CaCN2 (R-3m): calculated and measured properties

### Heat capacity at 300 K
| source | value | notes |
|---|---|---|
| DFT-LDA | 67.92 J/(K mol CaCN2) | calculated |
| PBEsol, quasi-harmonic to first order, at constant pressure, with the electrons' part, if any | 69.2 J/(K mol CaCN2) | calculated |
| DFT (PBEsol) | 68.92 J/(K mol CaCN2) | calculated |
| PET-OMAD-S (machine-learned potential) | 69.36 J/(K mol CaCN2) | calculated |
| r2SCAN meta-GGA | 68.2 J/(K mol CaCN2) | calculated |
| first-order quasi-harmonic phonons in HSE06 (with r2SCAN's k-mesh correction) | 68.4 J/(K mol CaCN2) | calculated |
| measured | 83.24 J/(mol K) | heat capacity, 298.15 K |
| measured | 83.2 J/(mol K) | heat capacity, F5_1, 298 K |

### Highest zone-center phonon (calculated without LO-TO splitting)
| source | value | notes |
|---|---|---|
| r2SCAN+rVV10 | 2073 cm⁻¹ | calculated |
| optB88-vdW | 1994 cm⁻¹ | calculated |
| PET-OMAD-S (machine-learned potential) | 2043 cm⁻¹ | calculated |
| WC | 2059 cm⁻¹ | calculated |
| MACE-MPA-0 (machine-learned potential) | 2050 cm⁻¹ | calculated |
| DFT (PBE) | 2050 cm⁻¹ | calculated |
| PET-MAD-S 1.6 (machine-learned potential) | 1994 cm⁻¹ | calculated |
| DFT-LDA | 2114 cm⁻¹ | calculated |
| r2SCAN meta-GGA | 2070 cm⁻¹ | calculated |
| DFT (PBEsol) | 2074 cm⁻¹ | calculated |
| r2SCANh | 2089 cm⁻¹ | calculated |
| HSE06 hybrid DFT | 2089 cm⁻¹ | calculated |
| measured | 2031 cm⁻¹ | powder, IR absorption |

### Entropy at 300 K
| source | value | notes |
|---|---|---|
| DFT-LDA | 68.6 J/(K mol CaCN2) | calculated |
| PET-OMAD-S (machine-learned potential) | 73 J/(K mol CaCN2) | calculated |
| r2SCAN meta-GGA | 69.4 J/(K mol CaCN2) | calculated |
| DFT (PBEsol) | 71.12 J/(K mol CaCN2) | calculated |
| measured | 81.6 J/(mol K) | standard entropy, F5_1, 298 K |